Computed values

Calculations on theta-Al2O3 (C2/m) (-1% biaxial strain in the (001) plane) with rigid-ion Morse (force field) yield a volume of 8.8 Å³/atom. In the lab, unstrained Al2O3 (C2/m) shows a volume of 9.37 Å³/atom (diffraction). Calculations on TiNb<sub>2</sub>Ru<sub>4</sub>Al (R-3m) with DFT (r2SCAN) yield a calculated band gap of 0.00 eV. Calculations on NASICON-type CaHf<sub>4</sub>(PO<sub>4</sub>)<sub>6</sub> with DFT (r2SCAN) yield an elastic constant (C11) of 148 GPa, an elastic constant (C12) of 41.5 GPa, an elastic constant (C13) of 76.7 GPa, an elastic constant (C33) of 134 GPa, an elastic constant (C44) of 63.3 GPa and an elastic constant (C14) of -11.3 GPa. With hybrid DFT (HSE06), we obtain for a pair made of substitutional Ti on the Ga site and substitutional Ca on the Ga site in monoclinic Ga<sub>2</sub>O<sub>3</sub> (remark: shallow levels aren't counted) a highest stable charge of 1 e and a lowest stable charge of 0 e. Calculations on ZrSiS (P4/nmm) (-1% biaxial strain in the (110) plane) with DFT (PBEsol) yield an energy relative to the unstrained cell of 3.702 meV/atom and a mean in-plane stress, positive in tension of -3.552 GPa. With r²SCAN+rVV10, we obtain for Cu5SeS4 (P-3m1) a volume of 17.1 Å³/atom. Calculations on K5CuSb2 (R-3m) with r²SCAN+rVV10 yield a field gradient Vzz (Cu) of -8.43 ×10²¹ V/m², a field gradient's asymmetry (Cu) of 0.00, a quadrupole coupling size (Cu) of 44.9 MHz, a highest NQR line (Cu) of 22.4 MHz, a field gradient Vzz (Sb) of 0.77 ×10²¹ V/m² and a field gradient's asymmetry (Sb) of 0.00. With r²SCAN+rVV10, we obtain for LiAg<sub>5</sub>Br<sub>8</sub> (I-4) an absorption of a small sphere in water (400 to 700 nm) of 4.4 μm²/μm³ and an absorption of a small sphere in water (700 to 1350 nm) of 22 μm²/μm³.